DFT results

[HSE06 hybrid DFT] In2Ga2AlN5 (space group Imm2): calculated bandgap = 1.75 eV
[r2SCAN+rVV10] chalcopyrite cadmium tin arsenide (space group I-42d, tetragonal), dilute Sr impurity (remark: it replaces Cd; with a chemical potential of -0.52 eV for the replaced atom): enthalpy of solution from the pure element = -1.46 eV
[r2SCAN with HSE06 band edges] Y4Zr3O12 (space group P-1), interstitial O: no. of unpaired electrons for defect charge +2 = 0.00, no. of unpaired electrons for defect charge +1 = 1, no. of unpaired electrons for defect charge 0 = 0.00, no. of unpaired electrons for defect charge -2 = 0.00
[r2SCAN+rVV10] AgAuAl2Te4 (space group I-4, tetragonal): C16 = -0.4 GPa
[r2SCAN meta-GGA] CaNi2Si3 (space group Cmcm): mean atomic volume = 14.7 Å^3/atom
[r2SCAN with HSE06 band edges] Bi7Nb3O18 (space group P1, triclinic), chlorine on the oxygen site (Cl_O), on the 1a site, fractional coordinates 0.12, 0.5, 0.43 (remark: further charges may be stable): no. of unpaired electrons for defect charge +1 = 0.00, no. of unpaired electrons for defect charge 0 = 1
[r2SCAN+rVV10] Li2TlBiBr6 (space group R-3, rhombohedral): linear pressure coefficient of E_g = -209 meV/GPa, calculated derivative of the band gap with respect to ln V = 3.29 eV, calculated logarithmic volume derivative of the minimum direct bandgap = 2.72 eV, bulk modulus B = 15.7 GPa
[GGA-PBEsol] Ta2Co2Al (space group P4/mbm, tetragonal), +3% (001) biaxial strain: mean in-plane normal stress in the tension-positive convention = 7.280 GPa
[r2SCAN meta-GGA] γ0-lithium zinc silicate: linear pressure coefficient of E_g = 40.7 meV/GPa, calculated derivative of the band gap with respect to ln V = -3.98 eV, calculated logarithmic volume derivative of the minimum direct bandgap = -3.98 eV, bulk modulus B = 97.7 GPa
[HSEsol] (001)-oriented Y2NiF8 surface (space group C2/m, monoclinic), 8.6 Å thin film: magnetic moment = 0.18 Bohr magnetons per atom
[r2SCAN meta-GGA] Mg2ZrO4 (space group C2/m, monoclinic): absolute value of the nuclear quadrupole coupling constant of zirconium = 58.5 MHz, max. NQR freq. (Zr) = 16.6 MHz
[r2SCAN meta-GGA] (10-1)-oriented ordered Ge0.125Si0.875 surface (space group P1, triclinic) (remark: may be polar): E_surf = 1.58 J m-2
[HSE06 hybrid DFT] Al2Si2O7 (space group C2/c, monoclinic): calculated bandgap = 7.17 eV
[r2SCAN meta-GGA] CoSbS3 (space group Pnma, orthorhombic): energy above the ground-state hull = 36 meV per atom, cohesive energy (E_coh) = 3.60 eV atom⁻¹, mass per unit volume = 4.87 g/cc, DFT+SOC formation energy = -0.370 eV atom⁻¹
[r2SCAN meta-GGA] Ca3Zn2P4 (space group C2/m, monoclinic), T = 600 K: lattice thermal conductivity κ_L in the a direction = 1.7 W m⁻¹ K⁻¹, κ_L along b = 2.4 W m⁻¹ K⁻¹, c-axis phonon thermal conductivity k_ph = 1.6 W m⁻¹ K⁻¹
[r2SCAN meta-GGA] Ba5Mg2In (space group Pbam, orthorhombic): magnetic moment = 0.00 Bohr magnetons per atom
[r2SCAN meta-GGA] SrPd3Al5 (space group Cmcm): width of the energy range where the principal components of Re ε differ in sign = 0.00 eV, mean ε2 over 800–2500 nm (interband only, no Drude term) = 40
[r2SCAN meta-GGA] calcium gallate (space group Fd-3m, cubic), sodium on the calcium site (Na_Ca), site fraction 1/4: net spin magnetisation per cell = 1 μB, highest spin magnetic moment among all atomic sites = 0.210 μB
[r2SCAN+rVV10] Rb2Ce2Se5 (space group Cmce): zz component of the Rb electric-field-gradient tensor in its principal axis system = -4.09 ×10²¹ V/m², electric field gradient asymmetry η at the rubidium nucleus = 0.64, absolute value of the nuclear quadrupole coupling constant of rubidium = 13.2 MHz, max. NQR freq. (Rb) = 7.03 MHz
[HSE06 hybrid DFT] lutetium sulfide (space group R-3, rhombohedral): calculated bandgap = 3.22 eV; vs measured: Lu2S3 (R-3c): band gap = 3.2 eV
[r2SCAN meta-GGA] Pd6AuH3 (space group P1, triclinic): unscreened Drude plasma frequency ħω_p = 4.98 eV, minimum unscreened plasma energy over polarizations = 4.80 eV, −ε_1/ε_2 at 633 nm = 0.47, solar absorptivity of the opaque material = 34 %, visible light transmission (VLT) through a 10 nm film = 27 %, width of the energy range where the principal components of Re ε differ in sign = 0.00 eV
[r2SCAN+U] α-FeSO4 (space group Cmcm): largest site-resolved magnetic moment = 3.46 μB, saturation magnetisation μ_0M_s = 0.00 T, ferromagnetic stabilization energy relative to the lowest competing magnetic order = -6 meV per magnetic atom; vs measured: ordered moment = 4.1 μB (CrVO4 type, for Fe)
[r2SCAN with spin–orbit coupling] cuprite (cuprous oxide), holes (remark: The undoped crystal's own electrons and holes change the coefficient by 10 μV/K or more up to 10¹⁸ per cm³ at 600 K and up to 10¹⁹ at 900 K, and the second set's often at heavier doping and lower temperature too. Those values, of which some even have their sign reversed, hang on the gap, and on giving electrons and holes the same relaxation time. r2SCAN usually makes a gap too narrow. HSE06 gives these bands a gap of 1.92 eV): thermopower at 600 K for a doping level of 1e+18 cm⁻³ = 675 μV K⁻¹, thermopower at 600 K for a doping level of 1e+19 cm⁻³ = 514 μV K⁻¹, thermopower at 600 K for a doping level of 1e+20 cm⁻³ = 330 μV K⁻¹, thermopower at 600 K for a doping level of 1e+21 cm⁻³ = 178 μV K⁻¹
[r2SCAN meta-GGA] Ni9Ge2Sb (space group P4/mmm) (remark: metallic, and in good metals electrons carry most of the heat): Pugh's ratio B/G = 2.23, compressional wave velocity = 5.86 km/s, transverse acoustic velocity = 3.11 km/s, mean sound speed = 3.47 km/s, Debye characteristic temperature = 458 K, minimum lattice thermal conductivity = 1.3 W m⁻¹ K⁻¹
[r2SCAN meta-GGA] ZnBeSe2 (space group Cm) (remark: signs depend on the cell's orientation): e11 = -0.07 C/m², e12 = 0.04 C/m², e13 = 0.06 C/m², e15 = -0.03 C/m², e24 = 0.11 C/m², e26 = 0.07 C/m²
[r2SCAN meta-GGA] HfZr2NiPd3As4 (space group Pm, monoclinic): absolute value of the nuclear quadrupole coupling constant of nickel = 9.14 MHz, max. NQR freq. (Ni) = 4.63 MHz
[GGA-PBEsol] Mo2IrCo (space group P4/mmm, tetragonal): electronic density of states near the Fermi level (within about 0.2 eV) = 0.683 states/eV per atom, average band velocity magnitude at E_F = 4.831 10⁵ m/s, shear modulus (VRH average) = 162.7 GPa, polycrystalline Young's modulus (Hill) = 415.1 GPa, elastic stiffness coefficient c11 = 606.0 GPa, elastic stiffness coefficient c12 = 101.5 GPa
[BEEF-vdW] LiCa2CuO4 (space group P4/mmm, tetragonal) (remark: doubtful: it includes the strain energy of another functional's geometry): formation energy = -2.08 eV atom⁻¹
[r2SCAN meta-GGA] V4Mo3Rh (space group Pmmm): shortest V–Mo distance = 2.59 Å, shortest V–Rh distance = 2.64 Å
[r2SCAN+rVV10 shifted to the HSE06 gap] C4H10O2SSn (space group Pnma, orthorhombic): n_a(589 nm) = 1.72, refractive index along the b axis at 589 nm = 1.68, refractive index for 589 nm light polarised parallel to the c-axis = 1.72
[r2SCAN meta-GGA] Sr2TaO3N (space group Cmcm), neutral O vacancy, site 4a at 0 0 0, O-rich: unrelaxed defect formation energy = 6.53 eV
[HSEsol] rubidium azide (space group R-3m, rhombohedral): calculated bandgap = 5.24 eV